Simulation summary

Within r²SCAN, Li2BrCl [P3m1] is found to have a theoretical Eg (direct) of 5.80 eV. PbCd3Cl8 [R-3m] was studied in r2SCAN+rVV10, where its principal component of the electric field gradient at the lead site equals 10.4 ×10²¹ V/m², its ηQ(Pb) equals 0.00, its principal component of the electric field gradient at the cadmium site equals 3.54 ×10²¹ V/m² and its ηQ(Cd) equals 0.59. Experiment gives AlTaO4 (alumotantite, Pbcn) a density of 7.47 g/cm³. aluminium tantalate (AlTaO4) [P21/c] was studied in r²SCAN, where its E_above_hull equals 64 meV per atom, its energy of cohesion equals 6.96 eV per atom, its crystallographic density Dx equals 7.27 g/cc and its formation energy with SOC equals -3.142 eV per atom. SnSeTe [C2/m] was studied in optB88-vdW, where its formation energy equals -0.17 eV per atom. Within r2SCAN+rVV10, AgInGeSe4 [I-4] is found to have a C16 of 0.0 GPa. ZrReSi [P-62m] was studied in r²SCAN, where its Zr 4d PDOS per atom integrated over occupied states equals 3.1, its EF-referenced center of mass of the occupied Zr 4d partial DOS equals -2.55 eV, its Re 5d PDOS per atom integrated over occupied states equals 6.2, its EF-referenced center of mass of the occupied Re 5d partial DOS equals -2.29 eV, its Si 3p PDOS per atom integrated over occupied states equals 2.9 and its EF-referenced center of mass of the occupied Si 3p partial DOS equals -3.57 eV. Zr2IrP [P-1] was studied in r²SCAN, where its unit cell dimension a equals 3.819 Å, its b-axis lattice constant equals 5.321 Å and its cell parameter along the c axis equals 7.595 Å. Measurements on undoped Ba2WO5 (Pnma) find a band gap of 3.9 eV (powder, UV-vis diffuse reflectance). Co substituting for W in Ba2WO5 [Pnma] (1 in 4) was studied in HSE06 (remark: doubtful: the cell isn't fully relaxed), where its theoretical largest gap near EF equals 1.444 eV, its theoretical energy gap between occupied and unoccupied states equals 1.444 eV, its M_tot per cell equals 3 μB and its largest atomic spin magnetic moment equals 1.888 μB. Within r2SCAN+SOC, CsRbB2Cl8 [P-3] is found to have a magnitude of the valence-band spin splitting of 0.00 meV, a k-linear spin-splitting coefficient of the valence band of 0.00 eV Å, a CB spin splitting of 0.00 meV and a conduction-band spin-splitting coefficient α of 0.00 eV Å. The (111) facet of TiW [Cmmm] was studied in r²SCAN, where its work function Φ equals 4.63 eV. Within r2SCAN+U, tricalcium tungstate (Ca3WO6) [R-3] is found to have an elastic shear modulus of 53 GPa and a Young's modulus of elasticity of 138 GPa. Within r2SCAN+rVV10, Ga3AlSe4 [P63mc] (at a temperature of 300 K) is found to have a lattice thermal conductivity κL in the a direction of 25 W/(m·K), a lattice thermal conductivity along the b axis of 25 W/(m·K) and a c-axis phonon thermal conductivity kph of 0.84 W/(m·K). IrCu2Zn [Cmcm] was studied in r²SCAN, where its formation energy equals -0.06 eV per atom. Within HSE06, MgHgSn2As4 [I-4] is found to have a theoretical Eg (direct) of 0.46 eV. LaMo2O6 [P21] was studied in r2SCAN+U, where its theoretical Eg (direct) equals 1.58 eV. MgAlB14 [Imma] was studied in r²SCAN, where its imaginary dielectric function ε2 (interband only) at 3 eV equals 3.0 and its imaginary dielectric function ε2 (interband only) at 5 eV equals 8.9.